## Pb3HfZr2O9 (P3m1)
WC results
calculated widest gap near the Fermi level: 3.008 eV
calculated gap between filled and empty levels: 3.008 eV

## tetragonal Cr2B, neutral Vac_Cr, in the chromium-rich limit
r2SCAN results
unrelaxed formation energy: 3.12 eV
change of net moment: 0.0 μB

## Mg2Al17 intermetallic (R-3m)
r2SCAN results
mean phonon frequency (Mg): 130 cm-1
mean phonon frequency (Al): 215 cm-1

## C4H4N8 (P21/c)
r2SCAN+rVV10 shifted to the HSE06 gap results
calculated onset above band gap: 0.06 eV
onset of direct absorption at 10 per μm: 3.49 eV
direct absorption at 589 nm: 0.00 per μm
efficiency of an ideal solar cell 0.5 μm thick by direct absorption: 1.4 %

## barium silver gold antimonide (Ba2Ag3AuSb4) (P-4m2)
r2SCAN+rVV10 results
resistivity times mean free path along worst axis: 70.2 ×10⁻¹⁶ Ω m²

## Sb2S3 (R-3m)
r2SCAN+rVV10 results
volume: 24 Å³ per atom
experiment: Sb2S3 (Pnma): volume = 24.25 Å³/atom (diffraction)

## defect chalcopyrite HgIn2Te4 (I-4), at 300 K
r2SCAN+rVV10 results
median free path (heat carriers): 54 nm
median speed (heat carriers): 1.3 km/s
median lifetime (heat carriers): 34 ps

## potassium nickel oxide (K3NiO2) (P42/mnm)
r2SCAN results
effective density of valence states at 300 K: 2.5e+21 per cm³
distance to the next valence band of its spin: 0.00 eV
distance to the valence top of the other spin: 0.50 eV

## Y4N2S3 (C2/m)
r2SCAN results
volume: 21 Å³ per atom

## Ca4AuCu3 (Pmm2)
MS0 results
density of states within about 0.2 eV of the Fermi level: 0.537 states/eV per atom

## C20H14CuN10O14S4 (P-1)
r2SCAN+rVV10 results
shear modulus: 6.5 GPa
Young's modulus: 16.8 GPa
Poisson ratio: 0.30
density: 1.90 g/cm³
hydrostatic bulk modulus: 13.5 GPa
universal anisotropy index: 4.3

## BiAsSe3 (Pnma)
HSE06+D3 results
magnetic moment: 0.0 μB per atom